Computed values

Within r2SCAN, orthorhombic PdSn (space group No. 62) is found to have a bulk elastic modulus of 108 GPa.
Within MACE-MPA-0 (machine-learned potential), trigonal Ge$_{4}$PbC$_{3}$ (space group No. 156) is found to have a bulk elastic modulus of 63 GPa.
Within r2SCAN, Au4Cd10As (space group R-3m) is found to have a bulk elastic modulus of 69 GPa.
Within r2SCAN+rVV10, Sr5Pd2Bi5 (space group C2/m) is found to have a bulk elastic modulus of 43 GPa.
tetragonal Sc$_{2}$ZrAuN (space group No. 123) was studied in r2SCAN, where its bulk elastic modulus equals 146 GPa.
Within r2SCAN+rVV10, Zn2SnO4 (space group P4122) is found to have a bulk elastic modulus of 169 GPa. When Zn2SnO4 (inverse cubic spinel, Fd-3m) is measured, the bulk modulus is 150 GPa (300 K, high-pressure synchrotron powder XRD).
monoclinic LaCoRhGa$_{2}$ (space group No. 11) was studied in r2SCAN, where its bulk elastic modulus equals 96 GPa.
tetragonal Pd$_{5}$CuZnH$_{3}$ (space group No. 107) was studied in r2SCAN+rVV10, where its bulk elastic modulus equals 173 GPa.
NaFeO2 (space group R32) was studied in r2SCAN, where its bulk elastic modulus equals 66 GPa.
trigonal In$_{2}$Ge$_{2}$S$_{5}$ (space group No. 164) was studied in r2SCAN+rVV10, where its bulk elastic modulus equals 46 GPa.
orthorhombic LaCu$_{2}$NiFe$_{4}$O$_{12}$ (space group No. 71) was studied in r2SCAN+U, where its bulk elastic modulus equals 205 GPa.
rhombohedral MgZrP$_{2}$ (space group No. 166) was studied in r2SCAN, where its bulk elastic modulus equals 94 GPa.
trigonal CaMgCu$_{2}$Ge$_{2}$ (space group No. 164) was studied in r2SCAN, where its bulk elastic modulus equals 75 GPa.
orthorhombic BiZn$_{2}$Mn$_{2}$GaTe$_{4}$ (space group No. 31) was studied in r2SCAN+rVV10, where its bulk elastic modulus equals 46 GPa.
cubic boron arsenide (space group No. 216) was studied in r2SCAN+rVV10, where its bulk elastic modulus equals 143 GPa. Experiment gives BAs (F-43m) a bulk modulus of 148 GPa (cubic).
Within MACE-MPA-0 (machine-learned potential), monoclinic CuRuCo$_{4}$Ni$_{4}$ (space group No. 10) is found to have a bulk elastic modulus of 202 GPa.
Within r2SCAN, stannite-type Cu₂HgSnTe₄ is found to have a bulk elastic modulus of 49 GPa.
Within r2SCAN, Sr3Al2Ge4 (space group C2/m) is found to have a bulk elastic modulus of 47 GPa.
orthorhombic ordered InP$_{0.5}$As$_{0.25}$Sb$_{0.25}$ (space group No. 25) was studied in PBEsol, where its bulk elastic modulus equals 56 GPa.
tetragonal K$_{2}$ZnGeO$_{4}$ (space group No. 82) was studied in SevenNet-l3i5 (machine-learned potential), where its bulk elastic modulus equals 57 GPa.
Within r2SCAN, monoclinic Hf$_{2}$TiC$_{2}$ (space group No. 12) is found to have a bulk elastic modulus of 187 GPa.
Within r2SCAN, tetragonal Mg$_{2}$NbNi$_{9}$ (space group No. 123) is found to have a bulk elastic modulus of 172 GPa.
Within r2SCAN, MgTi4Pt5 (space group P4/mmm) is found to have a bulk elastic modulus of 190 GPa.
ScHfZn4 (space group Pmmm) was studied in r2SCAN, where its bulk elastic modulus equals 104 GPa.
Within PBEsol, tetragonal Ba$_{2}$MgF$_{6}$ (space group No. 139) is found to have a bulk elastic modulus of 65 GPa.
Within r2SCAN, tetragonal Y$_{2}$MnPt$_{3}$Al$_{4}$ (space group No. 115) is found to have a bulk elastic modulus of 122 GPa.
Within r2SCAN, orthorhombic PdTeSe (space group No. 31) is found to have a bulk elastic modulus of 76 GPa.
monoclinic YCuTe$_{2}$ (space group No. 12) was studied in PBEsol, where its bulk elastic modulus equals 49 GPa.
Within LDA, Ti2W5N8 (space group Cmmm) is found to have a bulk elastic modulus of 290 GPa.
Within PET-OMAD-S (machine-learned potential), Sc2Zn (space group Pnma) is found to have a bulk elastic modulus of 65 GPa.
hexagonal ZrSe$_{2}$ (zirconium diselenide) (space group No. 186) was studied in r2SCAN+rVV10, where its bulk elastic modulus equals 33 GPa.
triclinic CaFe$_{2}$(SeO$_{3}$)$_{4}$ (space group No. 1) was studied in r2SCAN+U, where its bulk elastic modulus equals 59 GPa.